Q: What cell volume V has been measured for YZn (CsCl type, Pm-3m, 2 atoms per cell, 298 K)?
A: 45.77 Å³, or 22.88 Å³ per atom.

Task: give the experimental result for CaAl2Si2O8 (P-1, Z = 4, diffraction).
Answer: cell volume V 669.5 Å³, or 12.87 Å³ per atom

Q: What cell volume V has been measured for Rb2GeF6 (P-3m1, Z = 1, X-ray diffraction)?
A: 140.5 Å³, or 15.61 Å³ per atom.

Task: give the experimental result for Mg5H10C4O18 (P21/c, 74 atoms per cell, diffraction).
Answer: cell volume V 690.1 Å³, or 9.33 Å³ per atom

Task: give the experimental result for NaF (cubic, Fm-3m, 8 atoms per cell, 298 K, asymmetric X-ray film method).
Answer: cell volume V 99.43 Å³, or 12.43 Å³ per atom

Q: What cell volume V has been measured for Zr2AlSb3 (P-4m2, 6 atoms per cell, 295 K, powder X-ray diffraction)?
A: 133.8 Å³, or 22.31 Å³ per atom.

Q: What cell volume V has been measured for CsKMoP2O9 (P65, 84 atoms per cell, 296 K, diffraction)?
A: 1359 Å³, or 16.18 Å³ per atom.

Q: What cell volume V has been measured for Cs2PuCl6 (P-3m1, 9 atoms per cell, diffraction)?
A: 290.3 Å³, or 32.26 Å³ per atom.

Task: give the experimental result for TeO3 (R-3c, hexagonal axes, 24 atoms per cell, diffraction).
Answer: cell volume V 272.5 Å³, or 11.35 Å³ per atom

Q: What cell volume V has been measured for K2PdCl6 (Fm-3m, 36 atoms per cell, diffraction)?
A: 895.1 Å³, or 24.86 Å³ per atom.

Task: give the experimental result for CaSiO3 (P21/c, Z = 12, diffraction).
Answer: cell volume V 795.1 Å³, or 13.25 Å³ per atom

Q: What cell volume V has been measured for LaCO3F (bastnäsite, P-62c, 36 atoms per cell, 573 K, powder X-ray diffraction)?
A: 444.5 Å³, or 12.35 Å³ per atom.

Task: give the experimental result for FeS2 (pyrite, Pa-3, Z = 4, polycrystal, natural mineral in ore, XRD Rietveld refinement).
Answer: cell volume V 160 Å³, or 13.33 Å³ per atom

Task: give the experimental result for NiTi (CsCl type, Pm-3m, 2 atoms per cell).
Answer: cell volume V 27.27 Å³, or 13.64 Å³ per atom

Q: What cell volume V has been measured for TiO (face-centred cubic, Fm-3m, Z = 4)?
A: 73.03 Å³, or 9.13 Å³ per atom.

Q: What cell volume V has been measured for KBe2BO3F2 (R-3c, hexagonal axes, 54 atoms per cell, 291 K, diffraction)?
A: 634.3 Å³, or 11.75 Å³ per atom.